{"formula": "tetragonal Cu4NiS4", "sg": "I-42m", "xc": "r2SCAN meta-GGA", "remark": "metallic, and in good metals electrons carry most of the heat", "B/G": 2.80, "P-wave velocity VP [km s⁻¹]": 5.04, "shear-wave speed cs [km s⁻¹]": 2.48, "average sound velocity [km s⁻¹]": 2.78, "Debye characteristic temperature [K]": 327, "minimum lattice thermal conductivity [W/m-K]": 0.87}
{"formula": "KAgSe2", "sg": "Pmmm", "case": "(001) surface", "xc": "r2SCAN+rVV10", "surface energy [J/m2]": 0.31}
{"formula": "monoclinic Cl2SZn", "sg": "C2", "xc": "a hybrid's calculation of manganese's light (HSE06 ΔSCF on r2SCAN+U's structure, scaled to measurement)", "emission energy Eem of Mn²⁺ [eV]": 2.33}
{"formula": "rhombohedral CCdN2", "sg": "R-3m", "xc": "HSE06 hybrid DFT", "remark": "doubtful", "direction-averaged hole mass mh (harmonic mean) [m₀]": 0.682}
{"formula": "tetragonal Ge4NbNi2Zr", "sg": "P4mm", "xc": "optB88-vdW", "average DOS within approximately ±0.4 eV of the Fermi level [states/eV per atom]": 0.629, "spin polarization near the Fermi level [%]": -0.73, "maximum site-projected spin moment [μB]": 0.034}
{"formula": "tetragonal BHfNiRu2", "sg": "P4/mmm", "xc": "r2SCAN meta-GGA", "bulk modulus [GPa]": 241}
{"formula": "trigonal AlGa4InN6", "sg": "P3", "case": "[0001] axis strained by -1.5%, remaining dimensions unchanged", "xc": "HSE06 hybrid DFT", "strong-absorption onset (α = 10 μm⁻¹) [eV]": 4.234, "reflectivity R(λ = 589 nm) [%]": 15.13, "n at 589 nm": 2.273, "optical extinction coefficient at a wavelength of 589 nm": 0.000, "n at 193 nm": 2.774, "optical extinction coefficient at a wavelength of 193 nm": 0.748}
{"formula": "Zn2GaAl2", "sg": "P2/m", "xc": "PET-OMat-S (machine-learned potential)", "lowest optical phonon frequency at Γ (imaginary shown as negative) [cm⁻¹]": -67.11}
{"formula": "Sr2ZnTeO6", "sg": "C2/m", "case": "electrons", "xc": "HSE06 + SOC", "maximum S²σ/τ at 300 K [×10¹⁰ W/(m K² s)]": 2.4, "maximum S²σ/τ at 600 K [×10¹⁰ W/(m K² s)]": 6.8, "maximum S²σ/τ at 900 K [×10¹⁰ W/(m K² s)]": 12}
{"formula": "rhombohedral AlBPt3", "sg": "R-3c", "xc": "r2SCAN meta-GGA", "shortest Pt–B bond length [Å]": 2.21, "shortest Pt–Al bond length [Å]": 2.47}
{"formula": "orthorhombic Cd2O4Sn", "sg": "Pbam", "case": "Ca substitutional on Sn (CaSn), 1 in every 4 substituted", "xc": "DFT-LDA", "calculated maximum gap around the Fermi energy [eV]": 0.727, "calculated occupied-unoccupied gap [eV]": 0.000}
{"formula": "orthorhombic Ag3Mg2Zn3", "sg": "Pmmm", "xc": "r2SCAN meta-GGA", "average volume of magnesium atoms by Bader partitioning [Å3]": 5.8, "average volume of silver atoms by Bader partitioning [Å3]": 22.3, "average volume of zinc atoms by Bader partitioning [Å3]": 17.5}
{"formula": "diamond (C)", "case": "N substitutional (NC)", "xc": "r2SCAN with HSE06 band edges", "luminescence band width at 300 K for capture of a hole by the defect with charge 0 [eV]": 0.72}
{"formula": "Hf2MnIr", "sg": "Fm-3m", "xc": "r2SCAN meta-GGA", "elastic shear modulus [GPa]": 104, "E [GPa]": 265, "Poisson coefficient": 0.28, "calculated density [g/cm^3]": 15.2, "bulk modulus [GPa]": 203, "universal anisotropic index": 0.23}
{"formula": "rhombohedral Rh3ScSi7(10-11) surface", "sg": "R-3c", "case": "terminated by half a layer of RhSi, with Si, Si, RhSi and Sc beneath", "xc": "r2SCAN meta-GGA", "shift of the outer Si atoms toward the vacuum, relative to the slab midplane [Å]": -0.04, "shift of the outer Rh atoms toward the vacuum, relative to the slab midplane [Å]": -0.39}
{"formula": "La2Cu4AlSn3", "sg": "P-4m2", "xc": "r2SCAN meta-GGA", "atomic volume [A^3/atom]": 20.6}